{"compound": "orthorhombic Cs2WO4", "space_group": "No. 62", "method": "r2SCAN", "electron density-of-states effective mass [m0]": 0.55, "CB effective density of states at room temperature [cm⁻³]": 1e+19, "CB1–CB2 separation [eV]": 0.19, "hole effective mass [m0]": 15, "density of states effective mass of holes [m0]": 15, "valence band effective density of states Nv at room temperature [cm⁻³]": 1.5e+21}
{"compound": "trigonal SrTa2O6", "space_group": "No. 162", "method": "PBEsol", "K0 [GPa]": 102}
{"compound": "K3NaZn2Ge2", "space_group": "Pm", "method": "r2SCAN", "CBM effective mass [m0]": 0.60}
{"compound": "monoclinic Cs3Sr(AsO4)2", "space_group": "No. 12", "method": "r2SCAN", "calculated Eg^dir [eV]": 1.29}
{"compound": "triclinic Ge6SSe3Te2", "space_group": "No. 1", "system": "Bi replacing Te (Bi_Te) (site 2 of 2), on 1 of 8 sublattice sites", "method": "MS0", "remark": "doubtful: it includes the strain energy of another functional's geometry", "substitution energy [eV]": 1.14}
{"compound": "orthorhombic Hf2ZrTaSi2", "space_group": "No. 42", "method": "OFR2", "near-Fermi-level density of states (DOS, window half-width ≈ 0.2 eV) [states/eV per atom]": 0.421}
{"compound": "corundum Al2O3", "space_group": "No. 167", "system": "Ag_i diffusion, doubly positive, unpaired electrons: 1", "method": "HSE06", "3D migration barrier [eV]": 1.99}
{"compound": "monoclinic SrPt4P6", "space_group": "No. 15", "system": "La replacing Sr (La_Sr), on 1 of 4 sublattice sites", "method": "HSE06", "calculated maximum gap around the Fermi energy [eV]": 0.674, "calculated highest occupied to lowest unoccupied eigenvalue gap [eV]": 0.000}
{"compound": "orthorhombic TbPdGa2", "space_group": "No. 63", "method": "r2SCAN", "plasma frequency [eV]": 4.36, "Fermi-surface rms average of vF [×10⁵ m/s]": 5.88, "product of resistivity and mean free path [×10⁻¹⁶ Ω m²]": 15.9, "smallest intraband plasma frequency [eV]": 4.29, "largest intraband plasma frequency [eV]": 4.47, "best-axis ρλ [×10⁻¹⁶ Ω m²]": 14.2}
{"compound": "monoclinic C10H10Cl2N2Pd", "space_group": "No. 12", "method": "PBEsol+DMFT", "calculated E_gap [eV]": 2.56}
{"compound": "monoclinic GaAl31Ge16Te16", "space_group": "No. 3", "method": "HSEsol", "cell volume per atom [A^3/atom]": 26.2}
{"compound": "trigonal Pd3AgCu2", "space_group": "No. 164", "system": "neutral Ag vacancy (V_Ag), 54-atom supercell", "method": "r2SCAN", "near-Fermi-level density of states (DOS, window half-width ≈ 0.4 eV) [states/eV per atom]": 0.502}
{"compound": "monoclinic Zr3Au2Ga4", "space_group": "No. 12", "method": "r2SCAN", "ε1 at 633 nm": 3.9, "imaginary part of the dielectric constant at a wavelength of 633 nm": 20}
{"compound": "cubic Cr3Ge", "space_group": "No. 223", "system": "neutral Cr vacancy (V_Cr), Cr-rich growth conditions", "method": "r2SCAN", "formation energy before relaxation [eV]": 0.88, "ΔM_tot [Bohr magnetons]": 2.3}
{"compound": "rhombohedral Cs4Pt3S5", "space_group": "No. 148", "method": "HSE06", "calculated E_gap [eV]": 2.74}
{"compound": "NaLiRhCl6", "space_group": "P-31c", "method": "r2SCAN", "cell volume per atom [A^3/atom]": 22.4}
{"compound": "tetragonal VZnGa2", "space_group": "No. 119", "system": "-1.2% uniaxial deformation along [001]", "method": "r2SCAN", "cell volume per atom [A^3/atom]": 14.1}
{"compound": "trigonal Ga2AlN2Sb", "space_group": "No. 156", "method": "PBEsol", "cell volume per atom [A^3/atom]": 15.8}
{"compound": "AuGaSe2", "space_group": "C2", "method": "r²SCAN+rVV10", "electron occupation of the 5d subshell per gold atom": 9.6, "occupied Au 5d band center relative to the valence band maximum [eV]": -3.42, "electron occupation of the 4s subshell per gallium atom": 1.1, "occupied Ga 4s band center relative to the valence band maximum [eV]": -7.20, "electron occupation of the 4p subshell per gallium atom": 1.7, "electron occupation of the 4p subshell per selenium atom": 4.4}
{"compound": "LaCo4AlO3N", "space_group": "P4mm", "method": "r2SCAN", "remark": "the magnetic order is undecided", "largest atomic magnetic moment [Bohr magnetons]": 1.95, "saturation magnetization [T]": 0.72, "spin polarization ratio at the Fermi energy (absolute value) [%]": 96, "energy advantage of parallel spin alignment over the best alternative arrangement [meV per magnetic atom]": 0.4}
{"compound": "orthorhombic Ga4N3As", "space_group": "No. 25", "method": "LDA", "near-Fermi-level density of states (DOS, window half-width ≈ 0.2 eV) [states/eV per atom]": 0.094}
{"compound": "SrAs2O6", "space_group": "P-31m", "system": "at 300 K", "method": "r2SCAN", "median speed of the phonons responsible for heat conduction along the easiest heat-flow direction [km s⁻¹]": 2.8, "median τph (heat carriers, highest-κ direction) [ps]": 9.3}
{"compound": "triclinic C9H4Cl3IO", "space_group": "No. 2", "method": "r²SCAN+D3(BJ)", "a-axis lattice constant [Å]": 4.197, "lattice parameter b [Å]": 10.34, "lattice constant c [Å]": 13.11, "crystallographic density Dx [g cm⁻³]": 2.222, "mean nearest-neighbour distance [Å]": 1.335, "shortest Cl–neighbor distance in the first coordination shell [Å]": 1.720, "observed": "a = 4.266, b = 10.494, c = 13.381 Å (single crystal, 296 K, single-crystal X-ray diffraction, on the paper's own axes)"}
{"compound": "monoclinic PbWO4I", "space_group": "No. 12", "method": "r²SCAN+rVV10", "distance to the convex hull [meV per atom]": 124, "cohesive energy [eV/atom]": 5.16, "crystallographic density Dx [g cm⁻³]": 6.56, "E_form (SOC) [eV/atom]": -1.627}